Simulation summary

Within DFT-r2SCAN, PdAg (P-6m2) is found to have a lowest ω_opt(Γ) (< 0 if imaginary) of 76.99 cm-1, an average linear CTE at room temperature of 14.17 10⁻⁶/K, a linear thermal expansion coefficient perpendicular to the c axis at room temperature of 14.18 10⁻⁶/K, a linear thermal expansion coefficient parallel to the c axis at room temperature of 14.15 10⁻⁶/K, a Grüneisen parameter at room temperature of 2.397 and a heat capacity at room temperature under constant pressure of 50.32 J/(mol K).

Within DFT-PBEsol, AlGaS₃ (R3c) is found to have a lowest ω_opt(Γ) (< 0 if imaginary) of 106.6 cm-1, a ⟨ε_∞⟩ of 8.891, an average linear CTE at room temperature of 9.451 10⁻⁶/K, a Grüneisen parameter at room temperature of 1.342, a heat capacity at room temperature under constant pressure of 111.45 J/(mol K) and an entropy at 298.15 K of 125.40 J/(mol K).

Within PET-OMAD-S (machine-learned potential), AsNO (I212121) is found to have a lowest ω_opt(Γ) (< 0 if imaginary) of 175.4 cm-1, an average linear CTE at room temperature of 5.322 10⁻⁶/K, a Grüneisen parameter at room temperature of 0.318, a heat capacity at room temperature under constant pressure of 52.56 J/(mol K) and an entropy at 298.15 K of 54.90 J/(mol K).

Within DFT-r2SCAN, Sn₂HfGeO₈ (C2/m) is found to have a lowest ω_opt(Γ) (< 0 if imaginary) of 95.29 cm-1, an average linear CTE at room temperature of 3.425 10⁻⁶/K, a Grüneisen parameter at room temperature of 0.840, a heat capacity at room temperature under constant pressure of 220.6 J/(mol K) and an entropy at 298.15 K of 205.9 J/(mol K).

As measured, NbN (fcc, Fm-3m) has a linear thermal expansion coefficient of 10.1 10⁻⁶/K. As measured, NbN (phase not stated) has a linear thermal expansion coefficient of 10.1 10⁻⁶/K (293 to 543 K) and a heat capacity of 10.41 cal/(mol K) (293 K). δ′-niobium nitride (NbN) (P6₃/mmc) was studied in PET-OMAD-S (machine-learned potential), where its lowest ω_opt(Γ) (< 0 if imaginary) equals 185.5 cm-1, its average linear CTE at room temperature equals 5.789 10⁻⁶/K, its linear thermal expansion coefficient perpendicular to the c axis at room temperature equals 8.802 10⁻⁶/K, its linear thermal expansion coefficient parallel to the c axis at room temperature equals -0.237 10⁻⁶/K, its Grüneisen parameter at room temperature equals 1.721 and its heat capacity at room temperature under constant pressure equals 37.70 J/(mol K).

Within DFT-PBEsol, CaBe2N2 (I4/mcm) is found to have a lowest ω_opt(Γ) (< 0 if imaginary) of 136.5 cm-1, an average linear CTE at room temperature of 10.52 10⁻⁶/K, a linear thermal expansion coefficient perpendicular to the c axis at room temperature of 1.895 10⁻⁶/K, a linear thermal expansion coefficient parallel to the c axis at room temperature of 27.78 10⁻⁶/K, a Grüneisen parameter at room temperature of 1.209 and a heat capacity at room temperature under constant pressure of 78.25 J/(mol K).

GeSi₁₁ (Pmm2) was studied in PET-OMAD-S (machine-learned potential), where its lowest ω_opt(Γ) (< 0 if imaginary) equals 84.84 cm-1, its average linear CTE at room temperature equals 1.785 10⁻⁶/K, its Grüneisen parameter at room temperature equals 0.277, its heat capacity at room temperature under constant pressure equals 244.1 J/(mol K) and its entropy at 298.15 K equals 258.4 J/(mol K).

CuMo (P4/mmm) was studied in DFT-PBEsol, where its lowest ω_opt(Γ) (< 0 if imaginary) equals 166.6 cm-1, its average linear CTE at room temperature equals 8.913 10⁻⁶/K, its Grüneisen parameter at room temperature equals 1.988, its heat capacity at room temperature under constant pressure equals 48.54 J/(mol K) and its entropy at 298.15 K equals 62.44 J/(mol K).

Measurements on Be2PN3 (Cmc21) find a linear thermal expansion coefficient of 6.57 10⁻⁶/K (323 to 1173 K, high-temperature powder X-ray diffraction). Be₂PN₃ (Cmc2₁) was studied in PET-OMAD-S (machine-learned potential), where its lowest ω_opt(Γ) (< 0 if imaginary) equals 299.9 cm-1, its average linear CTE at room temperature equals 3.832 10⁻⁶/K, its Grüneisen parameter at room temperature equals 0.951, its heat capacity at room temperature under constant pressure equals 75.36 J/(mol K) and its entropy at 298.15 K equals 40.950 J/(mol K).

Within DFT-PBEsol, ε-dititanium nitride (Ti2N) is found to have a lowest ω_opt(Γ) (< 0 if imaginary) of 77.92 cm-1, an average linear CTE at room temperature of 5.411 10⁻⁶/K, a Grüneisen parameter at room temperature of 1.325, a heat capacity at room temperature under constant pressure of 58.53 J/(mol K) and an entropy at 298.15 K of 51.51 J/(mol K).

ScY₃O (Pm-3m) was studied in PET-OMAD-S (machine-learned potential), where its lowest ω_opt(Γ) (< 0 if imaginary) equals 141.8 cm-1, its average linear CTE at room temperature equals 12.97 10⁻⁶/K, its Grüneisen parameter at room temperature equals 1.525, its heat capacity at room temperature under constant pressure equals 118.30 J/(mol K) and its entropy at 298.15 K equals 163.80 J/(mol K).

TaMoAs2 (Imm2) was studied in DFT-PBEsol, where its lowest ω_opt(Γ) (< 0 if imaginary) equals 126.3 cm-1, its average linear CTE at room temperature equals 6.178 10⁻⁶/K, its Grüneisen parameter at room temperature equals 1.537, its heat capacity at room temperature under constant pressure equals 94.08 J/(mol K) and its entropy at 298.15 K equals 119.20 J/(mol K).

Experiment gives LaTaO4 (layered perovskite) a linear thermal expansion coefficient of 5.33 10⁻⁶/K (dilatometry). LaTaO4 (P2/c) was studied in DFT-r2SCAN, where its lowest ω_opt(Γ) (< 0 if imaginary) equals 104.1 cm-1, its average linear CTE at room temperature equals 7.115 10⁻⁶/K, its Grüneisen parameter at room temperature equals 1.299, its heat capacity at room temperature under constant pressure equals 117.54 J/(mol K) and its entropy at 298.15 K equals 125.58 J/(mol K).

Within PET-OMAD-S (machine-learned potential), Sc₂S₂Se (Immm) is found to have a lowest ω_opt(Γ) (< 0 if imaginary) of 67.19 cm-1, an average linear CTE at room temperature of 9.594 10⁻⁶/K, a Grüneisen parameter at room temperature of 0.852, a heat capacity at room temperature under constant pressure of 115.00 J/(mol K) and an entropy at 298.15 K of 149.85 J/(mol K).

Within DFT-PBEsol, AlY₂Mg (Fm-3m) is found to have a lowest ω_opt(Γ) (< 0 if imaginary) of 157.7 cm-1, an average linear CTE at room temperature of 11.89 10⁻⁶/K, a Grüneisen parameter at room temperature of 1.261, a heat capacity at room temperature under constant pressure of 96.88 J/(mol K) and an entropy at 298.15 K of 135.64 J/(mol K).

CdBeGe₂As₄ (I-4) was studied in DFT-r2SCAN, where its lowest ω_opt(Γ) (< 0 if imaginary) equals 71.25 cm-1, its average linear CTE at room temperature equals 6.369 10⁻⁶/K, its Grüneisen parameter at room temperature equals 0.783, its heat capacity at room temperature under constant pressure equals 181.76 J/(mol K) and its entropy at 298.15 K equals 249.20 J/(mol K).